HSE06, with r2SCAN's spin-orbit correction gives orthorhombic Lu2BaO4 [Pnma, No. 62] a calculated energy gap of the cell's light-absorbing material of 4.54 eV.
HSE06, with r2SCAN's spin-orbit correction gives chalcopyrite CdSiAs2 a calculated energy gap of the cell's light-absorbing material of 1.64 eV. Experimentally, CdSiAs2 (I-42d) has a band gap of 1.55 eV.